Computed values

compound	space group	case	functional	remark	result	experiment
ThCuIn intermetallic	F-43m, #216	-	PBEsol	-	modulus of rigidity (G) 43 GPa; Young's modulus 111 GPa	-
Ruddlesden–Popper Ti2Sr3O7	-	-	r²SCAN+D3	-	lattice parameter a 3.889 Å; unit cell dimension c 20.273 Å	a = 3.902, c = 20.371 Å (powder, X-ray diffraction)
LaAu2Cd2	I4/mmm	-	PBEsol	-	frequency of the lowest Γ-point optical mode (negative values denote imaginary frequencies) 54.92 1/cm; phonon-limited basal-plane resistivity at room temperature 13.63 μΩ-cm; ρph(300 K) along c 18.09 μΩ-cm; λep 0.405; mean free path le of conduction electrons at room temperature 8.314 nm	-
Sr6ZnGa	I4/mmm	-	r2SCAN	-	cohesive energy (E_coh) 2.04 eV per atom; density 3.28 g/cm³	-
CNAS (NbAl3Ca3Si2O14)	-	Va_Si center	HSE06	-	ε(3-/4-) − Ev 4.06 eV; Ec − ε(3-/4-) 1.53 eV	-
CePt intermetallic	Cmcm, #63	-	r2SCAN	-	ωp 4.45 eV; square root of the mean-square Fermi velocity 3.08 ×10⁵ m/s; ρ0λ product 10.6 ×10⁻¹⁶ Ω m²; ωp,min 3.94 eV; plasma frequency along the direction where it is highest 4.95 eV; ρλ product along the best axis 9.00 ×10⁻¹⁶ Ω m²	-
In2BaB2O7	Cmcm, #63	in the BaGa2B2O7 lattice	PBEsol	doubtful	harmonic average of the effective mass of holes over crystal directions 3.007 mₑ	-
titanium sulfide (Ti5S4)	I4/m, #87	-	r2SCAN	-	average net Bader charge per Ti atom 1.16 e; average net Bader charge per S atom -1.45 e	-
lanthanum copper sulfide (LaCu3S3)	R-3, #148	-	r2SCAN	-	elastic stiffness constant C15 -9.3 GPa	-
nickel indium antimonide (Ni8In2Sb)	C2/m, #12	-	r2SCAN	-	bare intraband plasma frequency ħω_p 4.42 eV; minimum Drude plasma frequency over polarization directions 4.24 eV; lowest plasmon excitation energy 15.48 eV; Q_LSP (−ε′/ε″) at 633 nm 0.44; αs (opaque sample) 39 %; daylight transmission at 10 nm thickness 35 %	-
potassium chromium sulfide (KCrS2)	R-3m, #166	-	r2SCAN	-	average net Bader charge per K atom 0.79 e; average net Bader charge per Cr atom 1.43 e; average net Bader charge per S atom -1.11 e	-
CdSrP2O7	P21/c, #14	-	r2SCAN	-	number of electrons in occupied 4d states per Cd atom 9.9; centre of gravity of the occupied Cd 4d states with respect to the top of the valence band -6.03 eV; number of electrons in occupied 3p states per P atom 1.1; centre of gravity of the occupied P 3p states with respect to the top of the valence band -5.04 eV; number of electrons in occupied 2p states per O atom 5.1; centre of gravity of the occupied O 2p states with respect to the top of the valence band -2.66 eV	-